First-principles data

Crystal & Space group & Case & Method & Remark & Result & expt. \\
\hline
Sr$_{2}$BN$_{2}$F & Pnma, No. 62 & N vacancy, 4c site (0.32, 0.25, 0.73), most favorable growth conditions for this defect & r2SCAN with HSE06 band edges & further charges may be stable & defect formation energy ΔH$_{D}$,q (q = +1, E$_{F}$ = E$_{V}$) -1.87 eV; defect formation energy ΔH$_{D}$,q (q = -1, E$_{F}$ = E$_{V}$) 4.78 eV; defect formation energy ΔH$_{D}$,q (q = -2, E$_{F}$ = E$_{V}$) 8.99 eV & - \\
Pb$_{2}$V$_{2}$O$_{11}$Se$_{2}$ & P-1, No. 2 & - & r2SCAN meta-GGA & - & formation enthalpy -1.7 eV/atom & - \\
Ga$_{4}$P$_{3}$As & P-43m, No. 215 & with the lattice vectors of Ga$_{4}$P$_{3}$Sb & r2SCAN meta-GGA & - & calculated smallest valence-to-conduction band gap at the same k-point 1.399 eV & - \\
Ga$_{5}$CoLu & P4/mmm, No. 123 & - & r2SCAN meta-GGA & metallic, and in good metals electrons carry most of the heat & K/μ 1.66; P-wave velocity V$_{P}$ 4.65 km s⁻¹; shear sound velocity 2.69 km s⁻¹; average sound speed v$_{avg}$ 2.99 km s⁻¹; Debye temperature θ$_{D}$ 350 K; minimum phonon thermal conductivity 0.87 W/(m K) & Debye temperature = 344 K (calorimetric, T^3 term of heat capacity from earlier work) \\
AlF$_{3}$(01-12) with a BeF$_{2}$(10-10) overlayer & - & - & r2SCAN+rVV10 & - & ideal work of separation 2.08 J m-2; minimum interfacial distance 1.55 Å; interfacial dipole energy -1.10 eV & - \\
ZrURbTe$_{5}$ & Pmma, No. 51 & - & r2SCAN+rVV10 & - & d$_{NN}$(Zr–Te) 2.89 Å; d$_{NN}$(U–Te) 3.12 Å; nearest-neighbour spacing d(Te–Te) 3.14 Å; d$_{NN}$(Rb–Te) 3.86 Å & - \\
LaGa$_{2}$(10-11) with a RuAl(110) overlayer & - & - & r2SCAN+rVV10 & - & ideal work of separation 2.90 J m-2; minimum interfacial distance 2.54 Å; Φ(RuAl) − Φ(LaGa$_{2}$) 1.13 eV & - \\
Pt$_{5}$MnTa$_{4}$ & P4/mmm, No. 123 & - & r2SCAN meta-GGA & - & average QTAIM atomic volume of Ta 13.4 Å³; average QTAIM atomic volume of Mn 10.6 Å³; average QTAIM atomic volume of Pt 18.9 Å³ & - \\
RhNi$_{4}$Ca$_{2}$Sb$_{3}$ & P-4m2, No. 115 & - & r2SCAN meta-GGA & - & Poisson ratio (ν) 0.38; density 7.05 g cm⁻³; hydrostatic bulk modulus 97.2 GPa & - \\
SnZrN$_{2}$ & R3m, No. 160 & - & r2SCAN meta-GGA & - & formation enthalpy -0.8 eV/atom & - \\
Ni$_{2}$PtSi$_{3}$ & R3m, No. 160 & (11-20) surface, 3.7 Å thin film & r2SCAN meta-GGA & doubtful: the cells may differ in a second way, such as a distortion that only some of them made, so their differences needn't come from the stated change & height difference between the highest and lowest nuclei in the film 2.570 Å & - \\
Pb3CdSe4 & Amm2 & - & r2SCAN meta-GGA & - & calculated smallest valence-to-conduction band gap at the same k-point 0.951 eV & - \\
Nb$_{2}$Hf$_{2}$CN$_{3}$ & P2/m, No. 10 & - & PET-OMat-S (machine-learned potential) & - & minimum optical phonon frequency ω$_{min}$ at the Γ point (imaginary modes negative) 129.0 cm⁻¹ & - \\
Heusler VGaFe$_{2}$ & - & - & MACE-MPA-0 (machine-learned potential) & - & atomic volume 12 Å³ per atom & - \\
MoCsF$_{6}$ & Immm, No. 71 & - & HSE06 hybrid DFT & - & maximum absolute site-projected moment within Mo spheres 0.53 Bohr magnetons & - \\
KPtF6 & R-3 & - & r2SCAN meta-GGA & - & 450 nm reflectance 10 %; 550 nm reflectance 15 %; 633 nm reflectance 12 %; 650 nm reflectance 11 % & - \\
manganese disulfate (Mn(SO$_{4}$)$_{2}$) & R3, No. 146 & - & r2SCAN+U & - & electron eff. mass (ab plane) 2.8 mₑ; m$_{e}$* along c 2.7 mₑ & - \\
iodine oxytrifluoride (IOF$_{3}$) & P2$_{1}$2$_{1}$2$_{1}$, No. 19 & - & r2SCAN+rVV10 & - & hull distance 6 meV/atom; E$_{coh}$ 2.72 eV/atom; density 4.48 g cm⁻³; energy of formation including the spin-orbit interaction -1.315 eV/atom & - \\
Be$_{2}$MgF$_{6}$ & C2/c, No. 15 & - & HSEsol & - & magnetic moment 0.0 μB/atom & - \\
La4N2Te2Se & C2/m & - & HSE06 with spin–orbit coupling & - & 600 K conductivity-to-relaxation-time ratio (undoped) 6.3e-05 ×10¹⁸ per Ω m s; 900 K conductivity-to-relaxation-time ratio (undoped) 0.0054 ×10¹⁸ per Ω m s & - \\
MgGe$_{2}$O$_{5}$ & P-1, No. 2 & (001) surface, a half-occupied layer of Ge termination above O, from the bulk band edges & r2SCAN meta-GGA & - & surface ionization potential (IP) 7.5 eV & - \\
CrW$_{2}$TeO$_{12}$ & #1 & - & r2SCAN meta-GGA & - & shear modulus 72.9 GPa; Young's modulus (Y) 159 GPa; Poisson ratio (ν) 0.09; density 6.34 g cm⁻³; hydrostatic bulk modulus 57.2 GPa; universal anisotropy index A^U 1.1 & - \\
AlH3 & Cmcm & at 600 K & r2SCAN meta-GGA & - & lattice heat conductivity 15 W/(m K); lattice thermal conductivity κ$_{l}$ in the absence of isotopic disorder 15 W/(m K); lattice thermal conductivity of a polycrystal with 100 nm grains 11 W/(m K); thermal diffusivity due to phonons 5.1 mm²/s; ρc_v 2.84 MJ/(m³ K); heat-capacity-weighted anharmonic phonon linewidth as a percentage of frequency 3.6 & - \\
Cu2TiF8 & C2/m & - & r2SCAN+rVV10 & - & m$_{e}$* 48.00 mₑ & - \\